BaSrPH (P63mc) by PET-OMat-S+D3(BJ) (machine-learned potential) => cell volume per atom 28.0 Å³/atom
WRu3O8 (Immm) by HSE06 hybrid DFT => cell volume per atom 10.6 Å³/atom
C15H15FN4O4 (P-1) by r2SCAN+rVV10 => cell volume per atom 9.1 Å³/atom
TlGeSe (R-3m) by r2SCAN+rVV10 => cell volume per atom 28.1 Å³/atom
Al3InSbAs3 (P3m1), under biaxial strain of +3% in the (10-10) plane by N12 => cell volume per atom 26.2 Å³/atom
Mn3AlTe6 (Pm), at 4.5 GPa by DFT (PBEsol) => cell volume per atom 23.0 Å³/atom
Ta2VMo6 (C2/m) by r2SCAN meta-GGA => cell volume per atom 15.8 Å³/atom
RbBi2(SeO3)F5 (P21/c) by r2SCAN meta-GGA => cell volume per atom 15.7 Å³/atom; vs measured: RbBi2(SeO3)F5 (P-1): volume 15.81 Å³/atom (293 K, diffraction)